Computed values

[r2SCAN with spin–orbit coupling] Ba6BiSb2P (P2_1/c, no. 14): energy separation of the spin-split valence bands = 0.00 meV, valence-band spin-splitting strength αv = 0.00 eV Å, SOC-induced conduction-band spin splitting = 0.00 meV, linear spin-splitting coefficient of the conduction band = 0.00 eV Å
[DFT-r2SCAN] CaPb2SnTe4 (P4/mmm, no. 123), +2.4% biaxial strain parallel to (001), zero out-of-plane strain (remark: doubtful): mean clamped-ion dielectric constant = 18.48, directionally averaged long-wavelength refractive index = 4.299
[DFT-r2SCAN] hexagonal Mn5Si3 (P6_3/mcm, no. 193), calculated at 600 K: cutoff frequency for 50% of the phonon heat transport = 90 cm-1, cutoff frequency for 90% of the phonon heat transport = 224 cm-1
[DFT-r2SCAN] Ca2SnGe2 (110) surface (P4/mbm, no. 127), terminated by half a layer of Sn over Ca: mean of the two principal surface stresses (tension positive) = 0.4 N/m
[DFT-r2SCAN] Ca3Ga3SbSi2O14 (10-10) surface (P321, no. 150), terminated by O over Ca, from the bulk band edges: conduction band minimum below the vacuum level = 3.68 eV
[evGW@r2SCAN] KBe4As3 (P4/mmm): theoretical minimum direct band gap = 1.737 eV
[DFT-r2SCAN] Nd5Co21B4 (P6/mmm): non-4f contribution to the total magnetic moment = 25.50 μB per formula unit, magnetisation excluding the 4f contribution = 0.76 T, degree of spin polarisation at the Fermi energy in per cent (4f moments omitted) = -59
[DD-RSH-CAM] ilmenite-type LiNbO3 (R-3), +1% biaxial strain in the (0001) plane, other dimensions held: theoretical bandgap energy = 6.88 eV [lab value: unstrained LiNbO3 (R3c): band gap 3.88 eV (UV absorption edge)]
[Boltzmann equation in PET-MAD, on a structure that the potential relaxed and DFT didn't] LiHfPt3AgBe12 (P3m1), temperature: 300: ratio of coherences' conductivity κC to total lattice thermal conductivity at 300 K (Boltzmann equation, machine-learned force field) = 7.75 %, four-phonon scattering fraction for heat-carrying phonons at 300 K (BTE, MLIP) = 6.6 %, κ-weighted median phonon MFP (MLIP, BTE, 300 K) = 55.5 nm, phonon thermal conductivity along a at 300 K from the BTE with MLIP force constants = 5.28 W/m-K, κ_lat along the b axis at 300 K from the phonon Boltzmann equation with a machine-learned potential = 5.28 W/m-K, lattice thermal conductivity along [001] at 300 K obtained by solving the BTE with MLIP force constants = 3.36 W/m-K
[DFT-r2SCAN] BiRhS (P2_13, no. 198), calculated at 300 K: median phonon MFP for thermal transport = 380 nm, median heat-carrier speed = 2.3 km/s, median lifetime of heat-carrying phonons = 150 ps
[DFT-HSE06] NiZnGa (Pmmm, no. 47): formation energy = -0.31 eV per atom
[a dielectric-dependent hybrid with spin–orbit coupling] AgSbO3/KTa0.5Sb0.5O3 heterojunction on a (001) AgSbO3 substrate (remark: this method failed a lab check: barrier for electrons): conduction-band edge of KTa0.5Sb0.5O3 above that of AgSbO3 = 3.209 eV
[r2SCAN shifted to the HSE06 gap] K2Cu3As4O12 (C2/m, no. 12): E_onset (direct absorption, α = 1/μm) = 3.68 eV, theoretical excess of the optical onset over the energy gap = 0.10 eV, E_onset (direct absorption, α = 10/μm) = 3.94 eV, absorption coefficient at 589 nm from direct transitions = 0.00 per μm, ideal solar cell efficiency for a 0.5 μm thick absorber with direct absorption only = 0.5 %
[DFT-r2SCAN] LaMg2PtIn (I4mm): absorption cross section per unit volume of a small sphere in water from 400 to 700 nm = 23 μm²/μm³, absorption cross section per unit volume of a small sphere in water from 700 to 1350 nm = 4.9 μm²/μm³
[r2SCAN with spin–orbit coupling] YP7 (P2_1/c, no. 14) (remark: The undoped crystal's own electrons and holes change the coefficient by 10 μV/K or more up to 10¹⁸ per cm³ at 600 K and up to 10¹⁹ at 900 K, and the second set's often at heavier doping and lower temperature too. Those values, of which some even have their sign reversed, hang on the gap, and on giving electrons and holes the same relaxation time. r2SCAN usually makes a gap too narrow. HSE06 gives these bands a gap of 1.14 eV): largest principal value of the undoped σ/τ tensor at 600 K = 0.013 ×10¹⁸ per Ω m s, largest principal value of the undoped σ/τ tensor at 900 K = 0.24 ×10¹⁸ per Ω m s, relaxation-time-normalized conductivity at 600 K (undoped, second-highest principal value) = 0.0067 ×10¹⁸ per Ω m s, relaxation-time-normalized conductivity at 900 K (undoped, second-highest principal value) = 0.12 ×10¹⁸ per Ω m s, σ3/τ (undoped, 600 K) = 0.0024 ×10¹⁸ per Ω m s, σ3/τ (undoped, 900 K) = 0.056 ×10¹⁸ per Ω m s
[DFT-r2SCAN] Tl on SiGe(110): interfacial energy σ = 0.85 J m⁻²
[r2SCAN+rVV10] CsCrP2TeS6 (C2, no. 5): electron band mass = 5.30 mₑ
[r2SCAN with spin–orbit coupling] CaMg5Bi4 (P-3m1), holes (remark: The undoped crystal's own electrons and holes change the coefficient by 10 μV/K or more up to 10¹⁹ per cm³ at 300 K, up to 10²⁰ at 600 K and up to 10²⁰ at 900 K, and the second set's often at heavier doping and lower temperature too. Those values, of which some even have their sign reversed, hang on the gap, and on giving electrons and holes the same relaxation time. r2SCAN usually makes a gap too narrow. HSE06 gives these bands no gap): Seebeck coefficient α for a doping density of 1e+18/cm³ at 600 K = -74 uV/K, Seebeck coefficient α for a doping density of 1e+19/cm³ at 600 K = -41 uV/K, Seebeck coefficient α for a doping density of 1e+20/cm³ at 600 K = 96 uV/K
[revPBE+D3] zinc blende AlAs: compression modulus = 76 GPa [lab value: bulk modulus 78.1 GPa]
[r2SCAN with spin–orbit coupling] AgInGeTe4 (I-4, no. 82), hole-type charge carriers (remark: The undoped crystal's own electrons and holes change the coefficient by 10 μV/K or more up to 10¹⁸ per cm³ at 900 K, and the second set's often at heavier doping and lower temperature too. Those values hang on the gap, and on giving electrons and holes the same relaxation time. r2SCAN usually makes a gap too narrow. HSE06 gives these bands a gap of 1.10 eV): maximum S²σ/τ at 600 K for abs(S) ≥ 100 μV/K = 19 ×10¹⁰ W/(m K² s)
[DFT-r2SCAN] Hf2TiN2 (011) surface (Immm, no. 71): specific surface energy = 2.25 J m⁻²
[DFT-r2SCAN] PbRh3O6 (Cmmm, no. 65): shortest Rh–O distance = 1.97 Å, shortest Pb–O distance = 2.35 Å
[r2SCAN+rVV10] cotunnite (PbCl2) (Pnma): electron band mass = 0.75 mₑ
[DFT-r2SCAN] LiSiBO4 (I-4, no. 82) (remark: signs depend on the cell's orientation): piezoelectric charge coefficient d14 = -2.0 pC/N, piezoelectric charge coefficient d15 = 2.0 pC/N, piezoelectric charge coefficient d31 = 0.1 pC/N, piezoelectric charge coefficient d36 = -6.1 pC/N